Calculated properties

trigonal Al1 C1 N1 Si1 (P3m1, No. 156) / a learned potential, quasi-harmonic to first order, on a structure that the potential relaxed and DFT didn't / mean linear thermal expansivity at 300 K calculated with a machine-learned force field (MLFF) 2.7 ppm/K / average linear CTE (300–1000 K, MLIP) 4.5 ppm/K / mean Grüneisen constant at 300 K using a machine-learned force field 0.75 / constant-volume temperature derivative of pressure at 300 K from a machine-learned force field 1.69 MPa/K / linear thermal expansion coefficient along the a axis at 300 K from a machine-learning potential 2.7 ppm/K / linear thermal expansion coefficient along the b axis at 300 K from a machine-learned potential 2.7 ppm/K
hexagonal niobium diselenide (NbSe₂) (P6₃/mmc, No. 194), two-dimensional crystal, 2L / r2SCAN+D3(BJ)-ATM / cleaving energy 0.34 J/m^2
hexagonal F6 Hg1 Pb2 (P6̄2c, No. 190), compare: mixture / DFT (PBE) / equilibrium volume V_0 (GGA-PBE) 15.39 Å3/atom / ΔE_f (PBE) -2.004 eV/atom
tetragonal barium cyanamide, carriers: electrons / PBEsol, with HSE06's band energies / electron density-of-states effective mass (HSE06) 0.81 m₀
CsGeIO6 (P312) / r2SCAN meta-GGA / volume per atom 16.8 Å3/atom
hexagonal C2 V1 W1 (P6̄m2, No. 187) / DFT (PBEsol) / lowest q = 0 optical phonon frequency ν_opt (minus sign if imaginary) 250.3 cm-1 / 300 K lattice-scattering resistivity in the basal plane 22.42 micro-ohm cm / c-axis ρ_e-ph at 300 K 6.642 micro-ohm cm / λ 0.449 / electron MFP at 300 K 7.511 nm
Ga5As3Te3 (P1) / DFT (PBE) / net spin moment 0.00 Bohr magnetons per atom
Ruddlesden-Popper Sr2TiO4 (I4/mmm) / HSE06 hybrid DFT / computed VBM–CBM gap 3.45 eV; vs lab value: band gap 3.52 eV (powder, 295 K, diffuse reflectance)